Calculated properties

Q: What does DFT (r2SCAN) give for wadeite (K2ZrSi3O9)?
A: The calculated density is 3.10 g/cc, the energy above the convex hull of competing phases is -9 meV atom⁻¹ and the cohesive energy (E_coh) is 6.19 eV/atom.
As measured, K2ZrSi3O9 (P63/m) has a density of 3.1 g/cm³ (wadeite, single crystal, natural mineral, minor Ti and Na).

Q: What does Boltzmann equation in r2SCAN give for RaUV2N6 in P4/mmm (temperature: 300)?
A: The orientation-averaged phonon thermal conductivity at 300 K from r²SCAN Boltzmann transport calculations is 5.34 W/(m·K).

Task: estimate the r2SCAN+rVV10 result for CdSnF4 in Aem2.
Answer: ΔE_f -2.42 eV/atom

Task: estimate the DFT (r2SCAN) result for PtAuIn4 in P4/mmm.
Answer: calculated density 10.39 g/cc, energy above the convex hull of competing phases 1 meV atom⁻¹, cohesive energy (E_coh) 3.58 eV/atom and density of states at the Fermi energy 0.33 per eV per atom

Q: What does r2SCAN+rVV10 give for Na2Li2SrP2 in R-3m?
A: The total magnetic moment per atom is 0.00 μB/atom.

Q: What does DFT (PBE) give for ScInGaN3 in P3m1?
A: The reciprocal of the direction-averaged inverse hole effective mass is 0.683 m_0, the isotropic shear modulus μ (Hill approximation) is 106.8 GPa, the isotropic Young's modulus in the Voigt–Reuss–Hill (VRH) scheme is 270.1 GPa, the elastic stiffness coefficient c11 is 364.8 GPa and the elastic stiffness coefficient c12 is 123.0 GPa.

Q: What does DFT (PBE) give for TiTaOs2 in P4/mmm?
A: The calculated density is 16.28 g/cc, the cohesive energy (E_coh) is 8.03 eV/atom and the density of states at the Fermi energy is 0.83 per eV per atom.

Task: estimate the hybrid DFT (HSE06) result for Cs2WO4 in C2/m.
Answer: computed VBM–CBM gap 6.21 eV

Q: What does DFT (r2SCAN) give for F substituting for O (site 5 of 5) in Al2GeSiO7 in Cm (14.3% F)?
A: The computed largest gap near E_F is 3.113 eV and the computed gap between the highest occupied and lowest unoccupied levels is 1.163 eV.

Q: What does hybrid DFT (HSE06) give for K2Pd(CN)4 in C2/m?
A: The ΔE_f is -0.12 eV/atom.

Task: estimate the DFT (r2SCAN) result for LiRh2Ga in Fm-3m.
Answer: computed VBM–CBM gap 0.00 eV

Q: What does DFT (PBE) give for TaO in Pm-3m?
A: The calculated density is 12.93 g/cc, the cohesive energy (E_coh) is 7.59 eV/atom and the density of states at the Fermi energy is 0.30 per eV per atom.

Q: What does B3LYP-D3(BJ) saddle energies with OrbMol vibrations in transition-state theory give for BMe(OCH2CF3)(NMe2), 250 °C?
A: The log10 of the oxide selectivity is 4.04.

Task: estimate the DFT (PBE) result for Sc5MnSi4 in C2/m.
Answer: ΔE_f -0.69 eV/atom

Q: What does DFT (r2SCAN) give for Ga in Cmce (at 10 GPa)?
A: The cell volume per atom is 17.1 Å3/atom.
When Ga (Cmce) at ambient pressure is measured, the volume is 19.59 Å³/atom (diffraction).

Task: estimate the PBE+D3(BJ) result for an atomically thin sheet of BiSb3SeTe5 in Cm (2 monolayers).
Answer: cleavage energy E_cl 0.45 J/m^2

Task: estimate the DFT (r2SCAN) result for calcite-type InBO3.
Answer: cell volume per atom 10.5 Å3/atom
In experiments on it, the volume is 10.36 Å³/atom (296 K, diffraction).

Q: What does DFT (PBEsol) give for ZrScN2 in Pmmn (superlattice period 2 + 2)?
A: The ΔE_f is -2.05 eV/atom.

Task: estimate the GW (G₀W₀@PBEsol) result for ZB InP.
Answer: computed VBM–CBM gap 1.16 eV
Measurements on it find a band gap of 1.41 eV (zincblende, 0 K).

Task: estimate the DFT (r2SCAN) result for CoCrN2 in P-4m2.
Answer: largest atom-resolved magnetic moment 2.03 μ_B, spontaneous magnetization 0.24 T, unsigned degree of spin polarisation at E_F 16 % and magnetic energy difference ΔE = E_other − E_FM (lowest-energy other order) -155.9 meV per magnetic atom

Q: What does SevenNet-0 (machine-learned potential) give for Pb2ZnTe3 in P-3m1?
A: The cell volume per atom is 31.2 Å3/atom.

Task: estimate the DFT (r2SCAN) result for AlVO4 in F-43m.
Answer: calculated density 1.88 g/cc, energy above the convex hull of competing phases 40 meV atom⁻¹ and cohesive energy (E_coh) 6.09 eV/atom

Q: What does r2SCAN+rVV10 give for PaAsSe in P4/nmm?
A: The cohesive energy (E_coh) is 5.53 eV/atom.

Task: estimate the HSEsol result for K2AuSb in Cmcm.
Answer: computed smallest direct band-gap energy E_g,dir 1.50 eV, calculated density 4.96 g/cc and energy above the convex hull of competing phases -40 meV atom⁻¹

Task: estimate the DFT (PBE) result for a (010) slab of orthorhombic NiGe in Pnma (t_film = 3.5 Å).
Answer: nearest-neighbor distance averaged over all atoms 2.390 Å, slab thickness between the outermost nuclei 2.659 Å and shortest nearest-neighbor distance 2.390 Å

Q: What does PBEsol+DMFT at 600 K with U = 6 eV give for Li4CoTiO6 in P2/m (u: 6.0, double counting: following, kelvin: 600)?
A: The smaller of the magnetic-ion shares of the valence and conduction band edge states in DMFT, taken as 0 when no gap exists or a wide band sets it is 75 %.

Q: What does r2SCAN+rVV10 give for LiBeN in P4/nmm?
A: The cell volume per atom is 7.0 Å3/atom.
Measurements on LiBeN (P21/c) find a volume of 8.58 Å³/atom (diffraction).

Q: What does r2SCAN+rVV10 give for KCu2Te2 in Pnnm?
A: The total magnetic moment per atom is 0.00 μB/atom.

Q: What does DFT (PBE) give for Tl2MnCl6 in Fm-3m?
A: The computed smallest direct band-gap energy E_g,dir is 1.45 eV.

Task: estimate the DFT (PBE) result for BiCrOS2 in Pnma.
Answer: calculated density 6.44 g/cc, energy above the convex hull of competing phases 124 meV atom⁻¹ and cohesive energy (E_coh) 4.02 eV/atom

Q: What does DFT (r2SCAN) give for KCdZrF7 in Cmcm?
A: The calculated density is 3.95 g/cc, the energy above the convex hull of competing phases is 16 meV atom⁻¹ and the cohesive energy (E_coh) is 4.80 eV/atom.

Task: estimate the r2SCAN+rVV10 result for half-Heusler YPdSb in F-43m.
Answer: calculated density 7.50 g/cc, energy above the convex hull of competing phases -130 meV atom⁻¹ and cohesive energy (E_coh) 5.10 eV/atom